First-principles data

HfNbInC [P-3m1], neutral carbon vacancy defect (VC) (next to 6 Nb), supercell of 32 atoms | DFT-r2SCAN | average nearest-neighbor outward relaxation at the defect site: -0.066 Å | maximum host-atom displacement: 0.070 Å
SrCa₂Ge [Cmcm] | DFT-r2SCAN | EFG asymmetry parameter η at the Sr site: 0.19 | EFG asymmetry parameter η at the Ca site: 0.95
C₆H₅BF₂O₂ [P2₁/c] | r²SCAN+rVV10 | V_zz(B): 2.98 ×10²¹ V/m² | EFG asymmetry parameter η at the B site: 0.31 | size of the B NMR quadrupolar coupling C_Q: 2.92 MHz | maximum boron nuclear quadrupole resonance (NQR) frequency: 1.49 MHz
VMn₂Pd₅ [Pbam] | DFT-r2SCAN | V atomic magnetic moment μ(V): -2.10 μB | Mn atomic magnetic moment μ(Mn): 4.07 μB
Ta2RuNi5 [Cmmm] | DFT-HSE06 | calculated E_gap: 0.00 eV
zinc-blende ZnS [F-43m] | DFT (LDA) | ν_VRH: 0.313 | polycrystalline P-wave velocity: 5.623 km s⁻¹ | transverse acoustic velocity v_T in polycrystalline form: 2.936 km s⁻¹ | Debye temperature from elastic wave velocities: 368.4 K [expt.: Poisson's ratio = 0.31 (sphalerite, isotropic polycrystal average), longitudinal speed of sound = 5.31 km/s (sphalerite), transverse speed of sound = 2.78 km/s (from the shear modulus and density), Debye temperature = 315 K (cubic, 300 K)]
ScHfBi [P4/nmm] | DFT-PBEsol | c33: 158.6 GPa | c44: 22.55 GPa | ν_VRH: 0.344 | polycrystalline P-wave velocity: 3.482 km s⁻¹ | transverse acoustic velocity v_T in polycrystalline form: 1.700 km s⁻¹ | Debye temperature from elastic wave velocities: 199.0 K
Ba₃PtO₆ [C2/m] | DFT-r2SCAN | Ba 5d contribution to N(E_F) in states per eV per Ba atom: 0.097 | Pt 5d contribution to N(E_F) in states per eV per Pt atom: 1.49 | O 2p contribution to N(E_F) in states per eV per O atom: 0.39